formula; symmetry; case; theory; remark; result; observed
monoclinic titanium tungsten boride (Ti3WB4); No. 6; -; DFT-r2SCAN; -; "nearest neighbours (B–B) 1.82 Å; nearest neighbours (Ti–B) 2.32 Å; nearest neighbours (W–B) 2.32 Å"; -
triclinic sodium osmium bromide (NaOs2Br8); No. 2; -; r2SCAN+rVV10; -; "energy above hull 23 meV/atom; cohesive energy 3.22 eV/atom; density 5.64 g/cm³; formation energy with spin-orbit coupling -0.477 eV/atom"; -
KU(PO4)2; R-3; -; DFT-HSE06; -; calculated band gap 4.03 eV; -
triclinic Mg-Pt-Pd compound MgPt2Pd8; No. 2; neutral Pd-site vacancy (site 4 of 4), 33-atom cell, from the pure elements; DFT-r2SCAN; -; formation energy 1.36 eV; -
Fm-3m Ag(111) on Immm CsS(011); -; -; r2SCAN+rVV10 with HSE06 band edges; this method failed a lab check: a barrier's change between two metals on one substrate; "electron barrier 1.70 eV; hole barrier 1.00 eV"; -
rhombohedral thallium strontium manganese chloride (Tl2SrMnCl6); No. 148; -; r2SCAN+U+rVV10; -; largest spin moment within a sphere 4.49 μB; -
Hf3Ni2Si3; Cmcm; -; DFT-r2SCAN; -; volume 15.0 Å³ per atom; volume 15.35 Å³/atom (diffraction)
Y6Pd5Au; Immm; -; DFT-r2SCAN; -; "electrons per atom (filled shells, Y 4d) 2.0; band centre from the Fermi level (filled shells, Y 4d) -2.43 eV; electrons per atom (filled shells, Pd 4d) 9.3; band centre from the Fermi level (filled shells, Pd 4d) -3.39 eV; electrons per atom (filled shells, Au 5d) 9.5; band centre from the Fermi level (filled shells, Au 5d) -5.33 eV"; -
NaCl-type AmSb; -; -; r2SCAN+rVV10; -; "colour CIELAB (L*) 62; colour CIELAB (a*) -1; colour CIELAB (b*) 1; colour CIELAB (C*) 2"; -
monoclinic Ta-V-Ga compound Ta8VGa2; No. 12; -; DFT-r2SCAN; -; "field gradient Vzz (V) 5.15 ×10²¹ V/m²; field gradient's asymmetry (V) 0.32; quadrupole coupling size (V) 6.48 MHz; highest NQR line (V) 1.37 MHz; field gradient Vzz (Ga) 1.00 ×10²¹ V/m²; field gradient's asymmetry (Ga) 0.60"; -
monoclinic Al3As6BGa2; No. 6; Pb substituting for Ga (site 2 of 2), 1 in 4; PET-OMat-S (machine-learned potential); -; substitution energy 1.60 eV; -
tetragonal lead tin telluride (Pb3SnTe4); No. 123; electron carriers; HSE06 + spin-orbit coupling; -; "Seebeck coefficient at 300 K (doping 1e+18 per cm³) -118 μV/K; Seebeck coefficient at 300 K (doping 1e+19 per cm³) -99 μV/K; Seebeck coefficient at 300 K (doping 1e+20 per cm³) -47 μV/K"; -
MoCoNi6; Amm2; -; DFT-r2SCAN; -; "field gradient Vzz (Mo) -2.73 ×10²¹ V/m²; field gradient's asymmetry (Mo) 0.19; quadrupole coupling size (Mo) 1.45 MHz; highest NQR line (Mo) 0.432 MHz; field gradient Vzz (Co) 0.62 ×10²¹ V/m²; field gradient's asymmetry (Co) 0.25"; -
Tl2ICl; Pm; -; optB88-vdW; -; volume 35.9 Å³ per atom; -
triclinic calcium tantalum nitride (Ca4TaN4); No. 2; -; DFT-r2SCAN; -; electrons outside the atoms per formula unit 0.30; -
2H-S2W; -; defect pair of Nb substituting for W and a W-site vacancy; DFT-HSE06; -; "binding energy (positive if they attract) (Fermi level at the valence band's top) 0.23 eV; binding energy (positive if they attract) (Fermi level at mid-gap) -0.21 eV; binding energy (positive if they attract) (between neutral defects) 0.23 eV"; -
P4_2/mnm V8N (110)/Fm-3m NiO (100) stack; -; -; r2SCAN+rVV10 with HSE06 band edges; this method failed a lab check: a barrier's change between two metals on one substrate; "electron barrier 2.40 eV; hole barrier 2.23 eV"; -
trigonal ordered Cd0.25Zn0.75S; No. 156; -; DFT-PBEsol; without LO-TO splitting; highest zone-center phonon frequency 341 cm⁻¹; -
orthorhombic Cl3CuIRb2; No. 41; -; r2SCAN+rVV10; -; "nearest neighbours (Cu–Cl) 2.26 Å; nearest neighbours (Cu–I) 2.75 Å; nearest neighbours (Rb–Cl) 3.29 Å"; -
hexagonal zirconium ruthenium arsenide (ZrRuAs); No. 189; -; DFT-r2SCAN; -; volume 16.4 Å³ per atom; -
monoclinic Mg-Pt-Zn compound Mg8PtZn2; No. 12; -; DFT-r2SCAN; -; "mean Bader charge (Mg) 1.41 e; mean Bader charge (Pt) -4.70 e; mean Bader charge (Zn) -3.30 e"; -
rhombohedral nickel sulfide (NiS2); No. 166; -; DFT-HSE06; -; "calculated least direct gap 1.05 eV; calculated band gap with spin-orbit coupling 0.54 eV"; NiS2 (vaesite, Pa-3): band gap 0.3 eV (300 K, approximate value)
tetragonal Cr-Au compound CrAu8(110); No. 139; 12.2 Å film; r2SCAN+rVV10; -; work function 5.03 eV; -
CoGaCr4S8; F-43m; -; r2SCAN and PBEsol+U; -; highest polar longitudinal frequency 386 cm-1; -